(102) Zn₃Ga₂Ge₃N₈ surface [P4̄] by r2SCAN (remark: may be polar) → surface energy per unit area 2.1 J m-2
PtY/a-HfO₂ gate stack by r2SCAN with HSE06 band edges (remark: a learned potential made the glass; doubtful) → p-type SBH 4.41 eV
RhPd₅Sn₂ [Pbam] by r2SCAN → CIELAB lightness L* 84, redness (a*) 1, CIE 1976 b* coordinate 2, metric chroma C*_ab 2
C₃H₁₆F₇N [P6₃] by r2SCAN+rVV10 → electron eff. mass (ab plane) 0.77 m₀, electron effective mass along [001] 0.87 m₀
BiSe₂ [C2/m] by r2SCAN+rVV10 → ρ 7.27 g/cc, formation energy with respect to competing phases 16 meV per atom, E_coh 2.98 eV atom⁻¹
Zr₃Al [Pm3̄n] by r2SCAN → ε″ (interband, 0.5 eV) 114, ε″ (interband, 0.75 eV) 60, ε″ (interband, 1 eV) 49, ε″ (interband, 1.25 eV) 45, ε″ (interband, 1.5 eV) 28, ε″ (interband, 2 eV) 24
AgBiPdSe3 [P212121] by r2SCAN+rVV10 → occupation n_4d per Ag atom 9.8, normalized first moment of the occupied Ag 4d projected density of states about the VBM -3.75 eV, occupation n_6s per Bi atom 1.9, normalized first moment of the occupied Bi 6s projected density of states about the VBM -10.48 eV, occupation n_6p per Bi atom 2.4, occupation n_4d per Pd atom 9.0
LiSn7Se8 [I4/mmm], far pair by PET-OMAD-S (machine-learned potential) → E(pair) − E(isolated defects) 0.103 eV
Nd2NiO4 [P42/ncm] by r2SCAN+U → Nd c-axis RMS displacement at 298 K 0.060 angstrom, rms thermal displacement of Nd atoms normal to the c axis at 298 K 0.077 angstrom, Ni c-axis RMS displacement at 298 K 0.089 angstrom, rms thermal displacement of Ni atoms normal to the c axis at 298 K 0.057 angstrom, O c-axis RMS displacement at 298 K 0.088 angstrom, rms thermal displacement of O atoms normal to the c axis at 298 K 0.091 angstrom
LaIrPtAl₅ [Imm2] by r2SCAN → orbital-resolved DOS at E_F for La 5d (eV⁻¹ per La atom) 0.38, orbital-resolved DOS at E_F for La 4f (eV⁻¹ per La atom) 0.096, orbital-resolved DOS at E_F for Ir 5d (eV⁻¹ per Ir atom) 0.34, orbital-resolved DOS at E_F for Pt 5d (eV⁻¹ per Pt atom) 0.14, orbital-resolved DOS at E_F for Al 3p (eV⁻¹ per Al atom) 0.22
(201̄) Ga₄NbO₈ surface [C2/m], outermost layer O, subsurface Ga by r2SCAN → surface energy per unit area 0.9 J m-2
Sc₆WO₁₂ [R3̄], temp. 600 K by r2SCAN → κ_L 3.4 W/m-K, k_L (no isotope scattering) 3.4 W/m-K, lattice thermal conductivity at a crystallite size of 100 nm 2.8 W/m-K, phonon thermal diffusivity D_ph 0.99 mm²/s, constant-volume heat capacity 3.37 MJ/(m³ K), anharmonic phonon line width in % of frequency (heat-capacity-weighted average) 6.0
tetragonal AgGaS₂ by r2SCAN → average volume per atom 22 Å^3/atom; vs experiment: volume = 21.30 Å³/atom (diffraction)
(HPOCl₃)(AsF₆) [Pnma] by r2SCAN+rVV10 → hydrogen electric field gradient (V_zz) 2.43 ×10²¹ V/m², electric field gradient asymmetry η at the hydrogen nucleus 0.14, H quadrupolar coupling constant C_Q (absolute value) 0.168 MHz, highest H NQR frequency 0.131 MHz, arsenic electric field gradient (V_zz) 3.14 ×10²¹ V/m², electric field gradient asymmetry η at the arsenic nucleus 0.15
ordered ZrSe₁.₅S₁.₅ [Pm] by r2SCAN+rVV10 → C44 17.1 GPa, C55 7.1 GPa, C66 30.9 GPa, C15 0.3 GPa, C25 1.3 GPa, C35 2.6 GPa
(110) Y₃Ge₆N₁₁ surface [P4bm] by r2SCAN → E_vac − E_VBM 3.7 eV
Al2SiO5 [Pnnm], interstitial Al by r2SCAN with HSE06 band edges (remark: further charges may be stable) → number of unpaired electrons in the +3 charge state 0.00, number of unpaired electrons in the +2 charge state 1, number of unpaired electrons in the +1 charge state 0.00
Y₆FeBr₁₀ [P1̄] by HSE06 → calculated smallest direct band-gap energy E_g,dir 0.71 eV
Zr₂Ni₂Ge [C2/c] by r2SCAN → hyperbolic spectral bandwidth Δ(ħω) 0.00 eV, absorptive part ε_2 of the interband dielectric function averaged from 800 to 2500 nm 45
CuAu-ordered In₀.₅Al₀.₅As [P4̄m2], V_As center by HSE06 (remark: further charges may be stable) → ε(1-/1+) − E_v 1.17 eV, E_c − ε(1-/1+) 0.35 eV
zinc-blende InP [F-43m], C on P's site next to Zn on In's site by HSE06 → ε(2-/1-) − E_v 0.44 eV, E_c − ε(2-/1-) 0.91 eV
Y4SiSb2 [I-42d] by r2SCAN+rVV10 → DOS at the Fermi level 0.54 per eV per atom
RbMnBrCl2 [R-3m] by r2SCAN+U+rVV10 → NN Mn–Cl separation 2.53 angstrom, NN Mn–Br separation 2.62 angstrom, NN Rb–Br separation 3.63 angstrom, NN Rb–Cl separation 3.63 angstrom
ordered YTa₀.₅Nb₀.₅Si [P4̄m2] by r2SCAN → d ln M/d ln V 0.45, K 110 GPa
TaMn₂Ge [P4/mmm] by HSE06 → near-Fermi-level density of states (DOS, window half-width ≈ 0.4 eV) 0.318 states/eV per atom, electron spin polarization in an energy window around E_F -25.37 %, largest atomic spin magnetic moment 1.491 μB
Nb₄ZnC₂P [P6̄m2] by r2SCAN → calculated VBM–CBM gap 0.0 eV
Er2NiAs2 [P63/mmc] by HSE06 → intrinsic thermopower at 300 K with a scattering rate proportional to the density of states 23 μV/K, intrinsic thermopower at 600 K with a scattering rate proportional to the density of states 18 μV/K, intrinsic thermopower at 900 K with a scattering rate proportional to the density of states 17 μV/K
amorphous HfO₂-Al₂O₃-ZrO₂ (17 mol% Al₂O₃ and 8.2 mol% ZrO₂, balance HfO₂) by r2SCAN+rVV10 (remark: a learned potential made the glass) → Cahill–Pohl κ_min at 300 K 1.0 W/m-K, high-temperature minimum thermal conductivity (Cahill model) 1.2 W/m-K, longitudinal sound speed c_L 5.18 km s⁻¹, transverse sound velocity v_t 2.79 km s⁻¹
NiV2Se4 [C2/m] by HSE06 → near-Fermi-level density of states (DOS, window half-width ≈ 0.2 eV) 0.368 states/eV per atom
LaLuSc2O6 [Imm2], N substituting for O (site 3 of 3), 1 in 18 by r2SCAN → substitution energy 5.6 eV
HfTa₂Nb₃ [P4/mmm] by r2SCAN → ρλ along the worst axis 9.76 ×10⁻¹⁶ Ω m²
Sc4Ir7Ge6 [Im-3m] by r2SCAN → average QTAIM atomic volume of Sc 10.1 Å³, average QTAIM atomic volume of Ir 19.8 Å³, average QTAIM atomic volume of Ge 15.2 Å³